C3IN in P21/m by r²SCAN+D3(BJ) => volume per atom 21.1 Å³ per atom
InBeLa3S7 in P63, hexagonal by r²SCAN => volume per atom 23.3 Å³ per atom
UFeAs2 in P4/nmm by r²SCAN => volume per atom 18.8 Å³ per atom
Co7Mg2Sc10B16 in P6/mmm, hexagonal by r²SCAN => volume per atom 11.5 Å³ per atom
Al2Ga3N3As2 in Cm, monoclinic by PBEsol => volume per atom 14.8 Å³ per atom
MgPb2GeSe4 in Pmm2, orthorhombic by r²SCAN => volume per atom 25.6 Å³ per atom
AgNi4Mg5 in P4/mmm, tetragonal by r²SCAN => volume per atom 14.6 Å³ per atom
GaPd2Si in P21, monoclinic by r²SCAN => volume per atom 14.4 Å³ per atom
B1 LaSe by optPBE-vdW => volume per atom 28.8 Å³ per atom; vs experimental value: volume = 27.82 Å³/atom (diffraction)
NiIrCo2 in F222 by PBEsol (remark: doubtful: it relaxed to a cell whose proportions differ from the given one's by over 8%) => volume per atom 11.4 Å³ per atom
Hg3K6O in C2/m, monoclinic, pressurized to 3 GPa by LDA => volume per atom 26.9 Å³ per atom
Hf2ZrSe4Te2 in P3m1, at 1 GPa by rev-vdW-DF2 => volume per atom 25.8 Å³ per atom
Co2RhSb3 in P63/mcm by r²SCAN+rVV10 => volume per atom 17.4 Å³ per atom
Na2BrF in P4/mmm, tetragonal by SCAN+rVV10 => volume per atom 19.9 Å³ per atom
Cd2CaSe3 in Imm2, orthorhombic by r²SCAN+rVV10 => volume per atom 30.4 Å³ per atom
NbAg2O3 in Pmma, orthorhombic by r²SCAN => volume per atom 14.5 Å³ per atom
TiZr3Sb2As2 in P3m1, trigonal by r²SCAN => volume per atom 21.6 Å³ per atom
Ti7C6Te in P63/mmc, hexagonal by PBEsol => volume per atom 11.2 Å³ per atom
DyOs2Si2 in I4/mmm by r²SCAN => volume per atom 16.6 Å³ per atom
Pr2Pd3Ge5 in Ibam by r²SCAN => volume per atom 19.2 Å³ per atom
PtGeSe in P213, cubic by r²SCAN => volume per atom 18.6 Å³ per atom; vs experimental value: PtGeSe (Pca21): volume = 18.24 Å³/atom (diffraction)
Ca5Ge2N6 in C2/c, monoclinic by r²SCAN => volume per atom 15.0 Å³ per atom
VNbAlO6 in P42nm, tetragonal by r²SCAN+U => volume per atom 10.1 Å³ per atom
CaLaAg in I4mm by r²SCAN => volume per atom 31.6 Å³ per atom